Simulation summary

Within DFT-r2SCAN, ZrCu2Si2 in I4/mmm is found to have a B0 of 155 GPa.
Within DFT-r2SCAN, Hf3In4 in P4/mbm is found to have a B0 of 87 GPa.
Within DFT-r2SCAN, NbP2S8 in P-4n2 is found to have a B0 of 15 GPa.
MnGe2 in I4/mcm was studied in DFT-r2SCAN, where its B0 equals 88 GPa.
Within r2SCAN+U, monoclinic Fe2(SO4)3 is found to have a B0 of 57 GPa.
Within SevenNet-0 (machine-learned potential), FeNiSi8 in Cmmm is found to have a B0 of 93 GPa.
Within DFT-r2SCAN, LiIn(CN2)2 in Pbcn is found to have a B0 of 72 GPa.
Within r2SCAN+U, BaV4O9 in P2/c is found to have a B0 of 89 GPa.
La5Pb3P in P63/mcm was studied in DFT-r2SCAN, where its B0 equals 53 GPa.
SrZnSn(PO4)2 in P-1 was studied in DFT-r2SCAN, where its B0 equals 42 GPa.
Within DFT-r2SCAN, LiBaGdO3 in Cmcm is found to have a B0 of 95 GPa.
Within DFT-r2SCAN, KGdThTe6 in Amm2 is found to have a B0 of 24 GPa.
Within DFT-r2SCAN, AgScSbS4 in Imma is found to have a B0 of 68 GPa.
Within MACE-MPA-0 (machine-learned potential), MgLaIrGe2 in C2 is found to have a B0 of 83 GPa.
Within DFT-PBEsol, Ni2BiTe in P-6m2 is found to have a B0 of 113 GPa.
Within DFT-r2SCAN, Bi5Ru2O12 in C2/m is found to have a B0 of 118 GPa.
Within r2SCAN+U+rVV10, FeBrCl2 in C2/c is found to have a B0 of 12 GPa.
ThMoTe2O9 in C2/c was studied in DFT-r2SCAN, where its B0 equals 54 GPa.
Mn3GeC in Pm-3m was studied in DFT-r2SCAN, where its B0 equals 100 GPa.
InNbO4 in C2/m was studied in DFT-r2SCAN, where its B0 equals 165 GPa. Experimentally, InNbO4 (wolframite, P2/c) has a bulk modulus of 179 GPa.
Within DFT-r2SCAN, Nb3W2Mo4 in P-3m1 is found to have a B0 of 251 GPa.
Within r2SCAN+rVV10, CaAl2O4 in P21/m is found to have a B0 of 173 GPa.
Within DFT-r2SCAN, CeZnGeO in P4/nmm is found to have a B0 of 71 GPa.
Within PET-MAD-S 1.6 (machine-learned potential), Hg2SnGeAs4 in I-42m is found to have a B0 of 60 GPa.
MnN in F-43m was studied in r2SCAN+rVV10, where its B0 equals 161 GPa. Experiment gives MnN (I4/mmm) a bulk modulus of 173 GPa (powder, X-ray diffraction in a diamond anvil cell).
MgAl2Se4 in I-42m was studied in PET-MAD-S 1.6 (machine-learned potential), where its B0 equals 41 GPa.
LuCoC in P42/mmc was studied in DFT-r2SCAN, where its B0 equals 145 GPa.
Ag2Pt5Cu in I4/mmm was studied in PET-OMAD-S (machine-learned potential), where its B0 equals 208 GPa.
Within DFT-PBEsol, CaPb4Se3S2 in Cm is found to have a B0 of 56 GPa.
Sc4C2As in Cmcm was studied in DFT-r2SCAN, where its B0 equals 121 GPa.
Lu2PdAg in P4/mmm was studied in DFT-r2SCAN, where its B0 equals 93 GPa.
Within DFT (LDA), KNaSe in F-43m is found to have a B0 of 24 GPa.